ZnGa2S4 (alloy, I-42m, 14 atoms per cell, powder X-ray diffraction) by measurement -> unit cell volume 290.2 Å³
MnH6C4O6 (P212121, 68 atoms per cell, 173 K, diffraction) by measurement -> unit cell volume 649 Å³
Nb3P (Ti3P type, P42/n, 32 atoms per cell) by measurement -> unit cell volume 522 Å³
K2OsF6 (hexagonal, P-3m1, 9 atoms per cell, X-ray powder diffraction) by measurement -> unit cell volume 134.6 Å³